SiO2, S migration by the vacancy mechanism, α-quartz, on O's site, paired with a vacancy of O, charge 0 by CCSD(T) embedded in RPA+ (remark: At the highest saddle the closed shell isn't the lowest electronic state; A doubles amplitude reaches 0.19, so one determinant may be a poor start; this method missed its lab check) → activation energy for migration along [0 0 1] 5.25 eV
1T-NbSe2, at 8 GPa by rVV10 → calculated VBM–CBM gap 0.0 eV; vs observed: NbSe2 (P63/mmc) at ambient pressure: band gap = 0 eV (a metal, no gap)
orthorhombic SnCd2O4 (Pbam, orthorhombic), +1.2% shear, axes [001] and [010] by r²SCAN → lowest ω_opt(Γ) (< 0 if imaginary) 76.84 cm⁻¹
LiNbO3-type MgTiO3 (R3c) by HSE06 → calculated E_g (direct) 5.31 eV; vs observed: MgTiO3 (R-3): band gap = 3.7 eV (298 K)
Mg4Ti3O10 (C2) by HSE06 → magnetic moment per atom 0.0 μB/atom
trigonal Cu2SrBaP2 (P-3m1, trigonal) by r²SCAN → P-site V_zz -2.28 ×10²¹ V/m², asymmetry parameter η of the P EFG tensor 0.00
monoclinic BiLuO3 (C2/c, monoclinic), small hole polaron by r²SCAN → polaron stabilization energy 0.51 eV, energy level above the valence band maximum 1.33 eV, structural distortion energy ΔE_dist 0.82 eV
rhombohedral HgBeS2 (R3m, rhombohedral), neutral mercury self-interstitial (Hg_i), supercell of 28 atoms by GGA-PBEsol → calculated maximum gap around the Fermi energy 0.971 eV, calculated electronic gap between occupied and empty levels 0.971 eV
monoclinic CaSrLi3PN4 (P21, monoclinic) by r2SCAN+U, at the ground state's structure → predicted Ce³⁺ 5d level position below the host CBM 0.87 eV
rhombohedral AlTl2NaF6 (R-3m, rhombohedral) by r²SCAN → electron effective mass m* 1.20 m_e
Laves phase Bi2Rb by r2SCAN+rVV10 → Rb-site V_zz 0.00 ×10²¹ V/m², Bi-site V_zz 53.3 ×10²¹ V/m², asymmetry parameter η of the Bi EFG tensor 0.00, Bi NQCC (absolute value) 544 MHz, highest Bi NQR frequency 90.7 MHz
(20-1) monoclinic V2CaO6 surface (C2/m, monoclinic) by r²SCAN → surface energy 0.4 J m-2
(100) orthorhombic K2SnCl4·H2O surface (Pnma, orthorhombic), top layer 2 Cl, then H, Sn, HO and 2 K, from the bulk band edges by HSE06 → surface IP 6.7 eV
orthorhombic Np (Pnma, orthorhombic) by r²SCAN → TCR at 300 K 0.35 % per K, specific electrical resistance at 77 K 15 μΩ cm, 300 K resistivity of a 8 nm line along the most conductive of the three axes 87 μΩ cm, current-weighted electron mean free path at 300 K 1.8 nm, Drude relaxation time at 300 K 9.5 fs, electron thermal conductivity k_e at 300 K (WF law) 9.0 W m-1 K-1
interface of Ga0.0625Al0.9375As with Al0.375In0.625P on GaAs(001) by HSE06 + SOC → conduction-band offset (Al0.375In0.625P minus Ga0.0625Al0.9375As) 0.094 eV, valence-band offset (Ga0.0625Al0.9375As minus Al0.375In0.625P) 0.123 eV, calculated band gap E_g of Ga0.0625Al0.9375As 1.968 eV, calculated band gap E_g of Al0.375In0.625P 2.185 eV
trigonal Bi2PtSc6 (P31m, trigonal), neutral bismuth self-interstitial (Bi_i), supercell of 27 atoms by MS2 → DOS near E_F (about ±0.4 eV) 0.919 states/eV per atom
La5Ge2Si (I4/mcm) by r²SCAN → plasma frequency 1.80 eV, rms electron group velocity at E_F 2.30 ×10⁵ m/s, ρλ 38.1 ×10⁻¹⁶ Ω m², lowest Drude plasma frequency 1.44 eV, largest intraband plasma frequency 1.96 eV, ρ × λ (best axis) 32.3 ×10⁻¹⁶ Ω m²
hexagonal In3PtRhTi3 (P-6, hexagonal) by r²SCAN → plasma frequency 2.43 eV, rms electron group velocity at E_F 2.89 ×10⁵ m/s, ρλ 27.6 ×10⁻¹⁶ Ω m², lowest Drude plasma frequency 1.69 eV, largest intraband plasma frequency 3.46 eV, ρ × λ (best axis) 14.6 ×10⁻¹⁶ Ω m²
cubic CuRhNiSb (F-43m, cubic) by r²SCAN → DOS at E_F 0.60 per eV per atom
Heusler SnFe2Ti (Fm-3m, cubic), +5.4% shear, axes [001] and [110] by r²SCAN (remark: without LO-TO splitting) → highest-frequency Γ mode without LO–TO splitting 289 cm⁻¹
rhombohedral KB2BiO6 (R-3, rhombohedral) by GGA-PBEsol → B_0 51 GPa
MgNiSnO4 (Imma) by r2SCAN+U → formation energy -2.1 eV per atom
triclinic SrH4P2O8 (P1, triclinic) by r2SCAN+rVV10 → E(VB) − E(VB−1) 0.02 eV
trigonal Pd3Rh2Fe4 (P-3m1, trigonal) by r²SCAN → Re ε_r at 633 nm wavelength -1.5, absorptive part ε_2 of the complex permittivity for 633 nm light 27